Simulation summary

rosiaite-type manganese(II) antimonate by HSE06 -> theoretical direct band gap 2.91 eV [lab value: MnSb2O6 (P321): band gap = 1.78 eV (nanostructure, photoacoustic spectroscopy)]